BLYP run on rock-salt CdO finished: calculated E_gap = 0.00 eV; vs measured: band gap 0.84 eV (100 K, thermoreflectance)
DFT (PBEsol) run on CsCl-type CaTl [Pm-3m, no. 221] finished: calculated E_gap = 0.00 eV
GW (G0W0@r2SCAN) run on PbFCl-type CaHCl [P4/nmm, no. 129] finished: calculated E_gap = 6.45 eV
hybrid DFT (HSE06) run on NaScTi2O6 [Pmn21] finished: calculated E_gap = 4.20 eV
hybrid DFT (HSE06) run on LiBr3·2H2O [P2/m] finished: calculated E_gap = 2.89 eV
DFT (LDA) run on hexagonal Au1 Ge1 La1 [P63mc, no. 186], +1.5% biaxial strain in the (0001) plane finished: calculated E_gap = 0.00 eV
DFT (LDA) run on Al3P2As [Imm2] finished: calculated E_gap = 1.36 eV
HSE06@PBE run on tetragonal Al2 In1 N3 [I-4m2, no. 119], -1.5% biaxial strain in the (001) plane finished: calculated E_gap = 2.93 eV